[r2SCAN] Sr3Zn2Ga4 (C2/m, no. 12): E_above_hull = 15 meV per atom, E_coh = 2.66 eV/atom, N(EF) = 0.60 per eV per atom, band-structure Sommerfeld coefficient γ_band = 12.69 mJ/(mol K²), D_calc = 4.86 g/cm^3
[PET-MAD, anharmonic (SCPH), at 300 K, on a structure that the potential relaxed and DFT didn't] CuHg2InSe4 (Cm, no. 8), temperature: 300: volume at 300 K from SCPH with a machine-learned potential = 27.21 Å³ per atom, MLP-based SCPH phonon entropy Sph at 300 K = 360.8 J/(mol K)
[r²SCAN+rVV10] CuIn2Se4 (I-4): E_above_hull = 52 meV per atom, E_coh = 3.39 eV/atom, N(EF) = 0.68 per eV per atom, band-structure Sommerfeld coefficient γ_band = 11.20 mJ/(mol K²), D_calc = 5.61 g/cm^3
[r²SCAN+rVV10] AuS (C2/m): vibrational entropy at 50 K = 14.2 J/(mol K), vibrational entropy at 100 K = 29.8 J/(mol K), vibrational entropy at 200 K = 53.8 J/(mol K), vibrational entropy at 298 K = 71.0 J/(mol K), vibrational entropy at 600 K = 104.0 J/(mol K), vibrational entropy at 1000 K = 129.0 J/(mol K)
[r²SCAN+rVV10] Ba2NiRhSi2 (P-4m2, no. 115): E_above_hull = 39 meV per atom, E_coh = 4.78 eV/atom, N(EF) = 0.47 per eV per atom, band-structure Sommerfeld coefficient γ_band = 6.66 mJ/(mol K²), D_calc = 5.07 g/cm^3
[r²SCAN, harmonic] AgInS2 (silver indium sulfide) (R-3m, no. 166), element: Ag: upper bound over lower bound of the lowest forbidden phonon frequency range (DFT-r2SCAN, 1 if there is none) = 1, r2SCAN zero-point vibrational energy = 27.5 meV per atom, lattice vibrational entropy (r2SCAN, T = 298 K) = 153.6 J/(mol K), silver phonon band centre ωav (r2SCAN) = 64 cm-1, ⟨F⟩_Ag (r²SCAN) = 29 N/m, RMS displacement of Ag along one axis at 0 K (r2SCAN) = 0.0521 Å
[r2SCAN] ThWO4(TeO3) (P2_1/c, no. 14): CV,m at 50 K = 41 J/(mol K), CV,m at 100 K = 90 J/(mol K), CV,m at 200 K = 154 J/(mol K), CV,m at 298 K = 189 J/(mol K), CV,m at 600 K = 229 J/(mol K), CV,m at 1000 K = 242 J/(mol K)
[r2SCAN] CaLa3Ni8 (R3m, no. 160): E_above_hull = 17 meV per atom, E_coh = 4.49 eV/atom, N(EF) = 0.59 per eV per atom, band-structure Sommerfeld coefficient γ_band = 16.8 mJ/(mol K²), D_calc = 8.05 g/cm^3
[PBEsol+DMFT] TiPt5P (P4/mmm, no. 123), [110], [001] shear strain component = +2.25%: linear specific heat coefficient γ = 11.053 mJ/(mol K²)
[PBEsol+DMFT] Sc3CoIn (P6_3/mmc, no. 194), ε_[1-100] = -1.6%, uniaxial: linear specific heat coefficient γ = 13.100 mJ/(mol K²)
[PBEsol] PbGeSi2O8 (Immm, no. 71): lowest zone-centre optic mode frequency (negative when imaginary) = 92.44 cm-1, mean clamped-ion dielectric constant = 4.619, directionally averaged linear coefficient of thermal expansion (CTE) at 300 K = 6.673 ×10⁻⁶ K⁻¹, Grüneisen constant γ at 300 K = 1.485, isobaric heat capacity at 300 K = 208.1 J/(mol K), standard entropy at 298.15 K = 177.4 J/(mol K)
[r2SCAN] La4B2N5 (C2/m, no. 12): E_above_hull = 0.0 meV per atom, E_coh = 6.26 eV/atom, N(EF) = 0.11 per eV per atom, band-structure Sommerfeld coefficient γ_band = 2.9 mJ/(mol K²), D_calc = 6.53 g/cm^3
[PBEsol+DMFT] TaNbRu (I4mm, no. 107): linear specific heat coefficient γ = 8.928 mJ/(mol K²)
[PBEsol+DMFT] Ir10CoNi (Cm, no. 8): linear specific heat coefficient γ = 46.36 mJ/(mol K²)
[r2SCAN] Ca8CuZn2 (C2/m): E_above_hull = 53 meV per atom, E_coh = 2.20 eV/atom, N(EF) = 0.80 per eV per atom, band-structure Sommerfeld coefficient γ_band = 20.7 mJ/(mol K²), D_calc = 2.47 g/cm^3
[PBEsol+DMFT] HfFe4Ag (F-43m): linear specific heat coefficient γ = 170.94 mJ/(mol K²)
[PBEsol+DMFT] BaRhCoAs2 (I-4m2): linear specific heat coefficient γ = 16.165 mJ/(mol K²)
[r2SCAN] 9R Na (R-3m): E_above_hull = 0.0 meV per atom, E_coh = 1.08 eV/atom, N(EF) = 0.45 per eV per atom, band-structure Sommerfeld coefficient γ_band = 1.07 mJ/(mol K²), D_calc = 1.01 g/cm^3 [experiment: Na (bcc (W type), Im-3m): cohesive energy 108.4 kJ/mol (sublimation enthalpy); Na (bcc, Im-3m): Sommerfeld coefficient 1.38 mJ/(mol K²), density 0.97 g/cm³]
[r2SCAN] Ba3Rh7B2 (R-3m, no. 166): E_above_hull = 0.0 meV per atom, E_coh = 5.07 eV/atom, N(EF) = 0.52 per eV per atom, band-structure Sommerfeld coefficient γ_band = 14.8 mJ/(mol K²), D_calc = 9.14 g/cm^3
[r²SCAN+U+rVV10] MgV8O20 (Pm, no. 6): E_above_hull = 50 meV per atom, N(EF) = 0.09 per eV per atom, band-structure Sommerfeld coefficient γ_band = 6.1 mJ/(mol K²), D_calc = 3.51 g/cm^3
[PBEsol+DMFT] V2Pt3S6Se4 (P3m1, no. 156), lattice parameters set to Nb2Pt3S6Se4 values: linear specific heat coefficient γ = 68.32 mJ/(mol K²)
[r2SCAN] Cu2GeS3 (Imm2): constant-pressure heat capacity at 300 K = 138.0 J/(mol K), specific heat (300 K) = 0.467 J g⁻¹ K⁻¹, electronic part of the specific heat = 0.6 J/(mol K) [experiment: Cu2GeS3 (high-temperature, F-43m): heat capacity 151 J/(mol K) (300 K)]
[r2SCAN] TaMn2Ni9 (P4/mmm, no. 123): E_above_hull = 11 meV per atom, E_coh = 4.93 eV/atom, N(EF) = 0.50 per eV per atom, band-structure Sommerfeld coefficient γ_band = 14.2 mJ/(mol K²), D_calc = 9.85 g/cm^3, formation energy with SOC = -0.240 eV/atom
[PBEsol+DMFT] Co2TeSeS2 (Pm), 1 + 1 superlattice (remark: doubtful: the result may owe much to the strain of another method's geometry): linear specific heat coefficient γ = 18.054 mJ/(mol K²)
[PBEsol+DMFT] TiGe2 (I4/mmm): linear specific heat coefficient γ = 7.443 mJ/(mol K²)
[r2SCAN] Sc5CoZn4 (P4/mmm, no. 123): E_above_hull = 3 meV per atom, E_coh = 3.47 eV/atom, N(EF) = 0.64 per eV per atom, band-structure Sommerfeld coefficient γ_band = 15.1 mJ/(mol K²), D_calc = 5.05 g/cm^3
[r2SCAN] Mn2P2S7 (C2): CV,m at 50 K = 65 J/(mol K), CV,m at 100 K = 130 J/(mol K), CV,m at 200 K = 204 J/(mol K), CV,m at 298 K = 234 J/(mol K), CV,m at 600 K = 263 J/(mol K), CV,m at 1000 K = 270 J/(mol K)
[self-consistent phonons (a learned potential corrected by r²SCAN, on DFT's structure as the potential relaxed it when warm)] KNbS2 (R3m): lattice vibrational entropy at T = 300 K (SCPH, ML force field corrected to r2SCAN) = 104.0 J/(mol K), SCPH phonon free energy at 300 K using a machine-learned potential corrected to r2SCAN = 5.2 meV per atom, SCPH volume V at T = 300 K with an interatomic potential corrected to the r2SCAN level = 20.36 Å³ per atom, vibrational anharmonicity σ at 300 K calculated by SCPH with an r2SCAN-corrected machine-learning force field = 0.16 [experiment: KNbS2 (P63/mmc): volume 19.65 Å³/atom (diffraction)]
[r2SCAN] VCoAs (F-43m, no. 216): E_above_hull = 69 meV per atom, E_coh = 4.46 eV/atom, N(EF) = 0.80 per eV per atom, band-structure Sommerfeld coefficient γ_band = 5.64 mJ/(mol K²), D_calc = 7.35 g/cm^3
[PBEsol+DMFT] TaWCo4(10-10) surface (P-3m1, no. 164), film 4.0 angstroms in thickness: linear specific heat coefficient γ = 48.978 mJ/(mol K²)
[r²SCAN, harmonic, at constant volume] Sr2CuO2Cl (R-3m, no. 166), element: Cu: molar heat capacity at constant volume at 298 K (harmonic, r²SCAN) = 130.8 J/(mol K)
[r²SCAN+rVV10] Y4SnS2 (Cmcm, no. 63): E_above_hull = 27 meV per atom, E_coh = 5.49 eV/atom, N(EF) = 0.71 per eV per atom, band-structure Sommerfeld coefficient γ_band = 11.76 mJ/(mol K²), D_calc = 5.15 g/cm^3, formation energy with SOC = -1.639 eV/atom